Compound, Symmetry, Case, Theory, Remark, Formation energy [eV/atom], expt.
Sc4RhCo2Cd, R-3m, -, r²SCAN+rVV10, doubtful: it includes the strain energy of another functional's geometry, -0.5, -
Mg2GeI6, P-31m, -, r²SCAN+rVV10, -, -0.9, -
rock-salt TiN, Fm-3m, -, PBEsol, -, -2.0, "formation enthalpy = -336.2 kJ/mol, or -1.742 eV/atom (B1, 298 K)"
intermetallic BaSrLa2Pt8, Immm, -, BEEF-vdW, -, -0.9, -
K2SnHBr5, Cmc21, -, r²SCAN+rVV10, -, -1.2, -
ZrPoO, P4/nmm, -, r²SCAN+rVV10, -, -2.3, -
vanadium molybdenum oxide V3MoO6, R-3, -, r²SCAN+U, -, -2.3, -
intermetallic V3Pd2, I4/mmm, -, PBEsol, -, -0.2, -
yttrium titanium arsenide YTiAs, P4/nmm, -, r2SCAN, -, -1.1, -
calcium uranium plutonium nitride Ca3UPu2N6, C2/m, -, r2SCAN, -, -1.5, -
intermetallic YLu, P-6m2, superlattice with 1/1 periodicity, r2SCAN, -, 0.0, -
SrLaMnNbO6, P21, -, r2SCAN, -, -3.1, -
CsLiSO4, Pnma, -, LAK, -, -2.1, -
Ta7B2, Pmmn, -, r2SCAN, -, -0.4, -
Sr2ZnSeO6, I4/m, -, r2SCAN, -, -2.0, -
In2Al5P3As4, R3m, -, HSE06, -, -0.5, -
rubidium cadmium phosphide RbCdP, P-6m2, -, r²SCAN+rVV10, -, -0.4, -
K6AsBi, P-6m2, -, r²SCAN+D3(BJ)+SOC, doubtful: it includes the strain energy of another functional's geometry, -0.5, -
La4Bi2SeS, Imma, -, r²SCAN+rVV10, -, -1.8, -
calcium lead telluride CaPb2Te3, C2/c, -, PET-MAD-S 1.6 (machine-learned potential), -, -1.0, -
barium bismuth selenide Ba2Bi2Se7, Imma, -, r2SCAN, -, -0.9, -
B33 ZrPd, -, -, PBEsol, -, -0.7, ZrPd (Cm): formation enthalpy = -122.6 kJ/mol (high-temperature mixing calorimetry at 1400 K)
monoclinic HfO2, P21/c, -, r2SCAN, -, -3.8, "formation enthalpy = -1145 kJ/mol, or -3.955 eV/atom (298 K, Barin thermochemical tables)"
intermetallic Nb6ZrV2Cr3, Cmmm, -, SOGGA11, doubtful: it includes the strain energy of another functional's geometry, 0.1, -
potassium calcium antimonide KCaSb, F-43m, -, r²SCAN+rVV10, -, -0.8, -
strontium vanadium fluoride SrVF6, P-1, -, r²SCAN+U, -, -3.5, -
Sr2CrO3H, Immm, -, PBEsol, not the ground state, -2.2, -
Lu5Sn3, P63/mcm, -, BLYP, -, -0.5, -
Hg2Sn2TeSSe2, Cm, -, rev-vdW-DF2, -, -0.2, -
silver scandium indium sulfide Ag2ScInS4, P2221, -, PBEsol, -, -0.8, -
AgCuIn2S4, I-4, -, r²SCAN+D4, -, -0.7, -
Sc8CO3S3, R-3m, -, r2SCAN, -, -2.2, -